rock-salt YbSe: calculated and measured properties

Bulk modulus: calculated: PBE0 49.6 GPa; LAK 55 GPa; vdW-DF3-opt2 57.4 GPa; r2SCAN 56.2 GPa; r²SCAN+D3 59.3 GPa; PBEsol 59.1 GPa; B3LYP 45.8 GPa; PBE 50.3 GPa; LDA 66.4 GPa; SCAN 58.9 GPa; PBE+D3 57 GPa; r²SCAN0 53.1 GPa; HSE06 49.2 GPa; r²SCANh 51.9 GPa | lab: 61 GPa (298 K)
Band gap: calculated: HSE06 1.11 eV; PBE+D3(BJ)-ATM 0.00 eV; r2SCAN 0.00 eV; HSE06, on the r²SCAN+rVV10 structure 0.80 eV; r²SCAN+D3 0.00 eV; r²SCAN+D4 0.00 eV; r²SCAN with spin-orbit coupling, on the HSE06 structure 0.00 eV; r²SCANh 0.35 eV; PBE0 1.95 eV; PBE 0.00 eV; revPBE+D3 0.00 eV; LDA 0.00 eV; PBE+D3 0.00 eV; rVV10 0.00 eV | lab: 1.45 eV (upper end of a quoted experimental range)
Volume: calculated: r²SCAN+D3(BJ)-ATM 24.28 Å³/atom; r2SCAN 24.69 Å³/atom; rev-vdW-DF2 24.34 Å³/atom; PBE 25.11 Å³/atom; PBEsol 23.41 Å³/atom; LDA 22.54 Å³/atom; PBE0 26.49 Å³/atom; r²SCAN+D4 24.38 Å³/atom; vdW-DF-cx 23.81 Å³/atom; BLYP 26.97 Å³/atom; r²SCANh 25.53 Å³/atom; BEEF-vdW 26.4 Å³/atom; PET-OMat-S+D3(BJ) (machine-learned potential) 21.69 Å³/atom; PET-OMat-S (machine-learned potential) 22.57 Å³/atom | lab: 26.09 Å³/atom (diffraction); 22.67 Å³/atom (diffraction)
Formation energy: calculated: revTPSS -2.066 eV/atom; r²SCANh -2.331 eV/atom; AM05 -1.945 eV/atom; r2SCAN -2.258 eV/atom; r²SCAN+D4 -2.289 eV/atom; vdW-DF2 -1.93 eV/atom; PBE+D3 -2.01 eV/atom; MS2 -2.039 eV/atom; HSE06 -2.162 eV/atom; PBE -1.928 eV/atom; LDA -2.042 eV/atom; PBE0 -2.184 eV/atom; PBEsol -1.991 eV/atom; B3LYP -2.193 eV/atom | lab: -443.9 kJ/mol, or -2.3004 eV/atom (formation enthalpy, 298 K); -443.9 kJ/mol, or -2.3 eV/atom (formation enthalpy, 298 K, mean of second and third law, EuSe thermal functions used, Knudsen weight loss)
Lattice constant a: calculated: PBE+D3 5.755 Å; r²SCAN+D3 5.779 Å; LDA 5.65 Å; optB88-vdW 5.835 Å; HSE06 5.962 Å; optB86b-vdW 5.789 Å; OFR2 5.737 Å; RPBE 5.957 Å; PBE 5.85 Å; r2SCAN 5.823 Å; PBE0 5.962 Å; BEEF-vdW 5.955 Å; HSEsol 5.88 Å; B3LYP 6.046 Å | lab: 5.93 Å; 5.934 Å; 5.932 Å (NaCl type, 298 K); 5.66 Å (diffraction)